KSbP2Se6 in No. 4 by r2SCAN+rVV10 => bulk elastic modulus 19 GPa
Cs2Zn2AsP in No. 12 by optB88-vdW (remark: doubtful: it includes the strain energy of another functional's geometry) => ΔE_mix vs. P63/mmc CsZnP and P63/mmc CsZnAs 2.077 meV atom⁻¹
SrCdBi2 in I4/mmm by r2SCAN with spin–orbit coupling (remark: The undoped crystal's own electrons and holes change the coefficient by 10 μV/K or more up to 10²⁰ per cm³ at 300 K, up to 10²¹ at 600 K and up to 10²¹ at 900 K, and the second set's often at heavier doping and lower temperature too. Those values, of which some even have their sign reversed, hang on the overlap, and on giving electrons and holes the same relaxation time. r2SCAN can close a real gap. HSE06 gives these bands no gap) => intrinsic Seebeck coefficient at room temperature -90 μV K⁻¹, intrinsic Seebeck coefficient at 600 K -85 μV K⁻¹, intrinsic Seebeck coefficient at 900 K -75 μV K⁻¹
Ti3Mo18Re6Se32 in No. 1 by r2SCAN => theoretical minimum direct energy gap 0.30 eV, bandgap calculated with spin–orbit coupling (SOC) 0.28 eV
Ba4PtO6 in No. 167, at 600 K by r2SCAN => lattice contribution to the thermal conductivity along a within one grain of size 100 nm 1.3 W/m-K, b-axis lattice thermal conductivity of a single 100 nm grain 1.3 W/m-K, phonon thermal conductivity in the c direction inside one 100 nm grain 1.5 W/m-K
amorphous In31.2Mg11O57.8 by r2SCAN+rVV10 (remark: a learned potential made the glass) => specific heat capacity in the harmonic approximation at 100 K 0.175 J/g·K, specific heat capacity in the harmonic approximation at 150 K 0.262 J/g·K, specific heat capacity in the harmonic approximation at 200 K 0.330 J/g·K, specific heat capacity in the harmonic approximation at 250 K 0.378 J/g·K, specific heat capacity in the harmonic approximation at room temperature 0.412 J/g·K, specific heat capacity in the harmonic approximation at 400 K 0.453 J/g·K
Li4Ni3Sn3Nb2O16 in No. 8 by r2SCAN+U => shortest Li–O distance 1.78 Å, shortest Nb–O distance 1.84 Å, shortest Ni–O distance 1.98 Å, shortest Sn–O distance 1.98 Å
TaNb3Ni2 in No. 38, -2.4% biaxial strain in the (100) plane by HSE06 => lowest Γ-point phonon frequency excluding acoustic modes (imaginary reported as negative) 118.3 cm⁻¹
Sr3Ga3Ge2NbO14 in No. 150, electrons by HSE06 with spin–orbit coupling => largest ratio of power factor to scattering time at room temperature 6.0 ×10¹⁰ W/(m K² s), largest ratio of power factor to scattering time at 600 K 14 ×10¹⁰ W/(m K² s), largest ratio of power factor to scattering time at 900 K 18 ×10¹⁰ W/(m K² s)
orthorhombic Sm2TiO5, at 600 K by r2SCAN => cubic anharmonic force as a percentage of the harmonic force at classical thermal displacements 20, four-phonon percentage of the total scattering rate of heat-carrying phonons 7, percent of lattice heat conduction due to interband phonon tunneling 20
Ba3DyRu2O9 in P63/mmc by r2SCAN and HSE06 => strongest IR peak position 604 cm⁻¹, IR intensity of the most intense mode 4354 km/mol, total IR intensity 16722 km/mol, ωLO,max 737 cm⁻¹
Hf4Sb3 in No. 220 by r2SCAN => elastic stiffness C11 227 GPa, elastic stiffness C12 58.5 GPa, elastic stiffness C44 50.5 GPa
AgPt2Se3 in No. 164 by r2SCAN with spin–orbit coupling (remark: The undoped crystal's own electrons and holes change the coefficient by 10 μV/K or more up to 10¹⁹ per cm³ at 300 K, up to 10²⁰ at 600 K and up to 10²¹ at 900 K, and the second set's often at heavier doping and lower temperature too. Those values, of which some even have their sign reversed, hang on the gap, and on giving electrons and holes the same relaxation time. r2SCAN usually makes a gap too narrow. HSE06 gives these bands a gap of 0.55 eV) => intrinsic Seebeck coefficient at room temperature -350 μV K⁻¹, intrinsic Seebeck coefficient at 600 K -228 μV K⁻¹, intrinsic Seebeck coefficient at 900 K -194 μV K⁻¹
TlCuHgCl5 in No. 15 by r2SCAN+U+rVV10 => average Bader volume of Tl 30.4 Å3, average Bader volume of Cu 13.6 Å3, average Bader volume of Hg 20.3 Å3, average Bader volume of Cl 29.5 Å3
cubic K2NaYF6 by r2SCAN => energy above the hull (EAH) 50 meV atom⁻¹, cohesive energy 4.77 eV/atom, D_calc 3.04 g/cm3
sinoite (disilicon dinitride oxide) by rev-vdW-DF2 => polycrystalline shear modulus G 92.5 GPa, polycrystalline elastic modulus E 219 GPa, aggregate Poisson's ratio 0.183, elastic tensor component C11 279 GPa, elastic tensor component C12 59.7 GPa, elastic tensor component C13 40.4 GPa; vs experiment: shear modulus = 90.6 GPa (polycrystal, 100% dense, ultrasonic pulse-echo overlap and resonance), Young's modulus = 220 GPa (ceramic, hot-pressed), Poisson's ratio = 0.2 (ceramic, extrapolated to zero porosity, MgO additive, ultrasonic phase comparison)
In2Al2PSbAs2 in No. 6 by PET-OMat-S (machine-learned potential) => lowest Γ-point phonon frequency excluding acoustic modes (imaginary reported as negative) 53.10 cm⁻¹
cesium manganese(II) hexacyanoferrate(II) (Cs2MnFe(CN)6) in No. 225 by r2SCAN => valence-band effective DOS at room temperature 1.5e+21 cm^-3, spacing between the uppermost valence band and the next one of like spin 0.00 eV, E_VBM − E_VBM(opposite spin) 0.84 eV
Co3Be2Si in No. 164 by r2SCAN => unscreened free-carrier plasma energy ħω_p 5.29 eV, minimum principal-axis bare plasma energy ħω_p,min 5.18 eV, lowest plasmon energy ħω_pl 22.68 eV, solar absorptance of an opaque sample 45 %, light transmittance τv of a 10 nm layer 25 %, hyperbolic window width 0.00 eV
Ca5Ge3O11 in P-1, at 600 K by r2SCAN => cutoff frequency for 50% of the phonon heat transport 58 cm⁻¹, cutoff frequency for 90% of the phonon heat transport 240 cm⁻¹
Rb2PaPu2S6 in No. 12 by r2SCAN+rVV10 => highest spin moment in any atom-centred sphere 4.73 μB
CaHfN2 in No. 166 by r2SCAN, quasi-harmonic to first order => direction-averaged linear expansion coefficient αL(300 K) computed with the r2SCAN functional 8.7 ×10⁻⁶ K⁻¹, r2SCAN average linear TEC in the range 300–1000 K 9.9 ×10⁻⁶ K⁻¹, thermodynamic Gruneisen parameter γth at room temperature from the r2SCAN meta-GGA 1.85, constant-volume thermal pressure coefficient at room temperature from the r2SCAN functional 4.64 MPa/K
Cu5AuZn7 in Imm2 by r2SCAN => partial DOS of Cu 3d states at EF per eV and Cu atom 0.070, partial DOS of Au 5d states at EF per eV and Au atom 0.054, partial DOS of Zn 3d states at EF per eV and Zn atom 0.005
Dy2Rh3In in No. 164 by r2SCAN => electrical resistivity of a square nanowire 8 nm wide at room temperature (r2SCAN, with any SOC correction) 48.5 uOhm cm, electron Drude lifetime τD at room temperature from r2SCAN, with spin–orbit correction if any 28.4 fs, ρph(77 K) from Ziman's formula (r2SCAN, with any SOC correction) 3.26 uOhm cm, ħω_p (r2SCAN, incl. any SOC correction) 3.19 eV, temperature coefficient of the phonon-limited resistivity at room temperature (r2SCAN, with any spin-orbit correction) 0.348 % per K, electrical resistivity anisotropy ratio (max/min) 1.00
Y3NiGa3Sn2 in No. 189 by r2SCAN => average Bader volume of Y 16.7 Å3, average Bader volume of Ni 17.3 Å3, average Bader volume of Ga 20.5 Å3, average Bader volume of Sn 32.7 Å3
YAgS2 in No. 5 by PBEsol => me* 0.45 m0
Cu4Au5 in No. 139 by r2SCAN => total DOS at the Fermi energy calculated with SOC 0.28 per eV per atom
(211)-oriented Hg3Te2Br2 surface in No. 199 by r2SCAN+rVV10 => surface energy 0.41 J/m2
Ti2Mn3Ge in No. 194 by r2SCAN => CIE 1976 a,b chroma 2, lightness index L* 78, redness (a*) 2, b* value 1, minimum plasma frequency over polarization directions 1.87 eV, ratio of the two largest principal plasma energies (smaller/larger) 0.71
C15H13N5O2 in Pc by r2SCAN+rVV10 shifted to the HSE06 gap => energy at which direct absorption first reaches 1 per micrometre 3.79 eV, theoretical absorption onset energy minus bandgap 0.28 eV, energy at which direct absorption first reaches 10 per micrometre 3.85 eV, optical absorption coefficient for vertical transitions at a wavelength of 589 nm 0.00 per μm, maximum theoretical PV efficiency for a 0.5-micrometer-thick absorber (direct absorption only) 0.2 %
CaMnOSe in No. 62 by HSE06 => theoretical Eg 3.24 eV
NaBeCrSe3 in Cmcm by r2SCAN => average Bader volume of Na 10.1 Å3, average Bader volume of Be 2.3 Å3, average Bader volume of Cr 10.7 Å3, average Bader volume of Se 32.7 Å3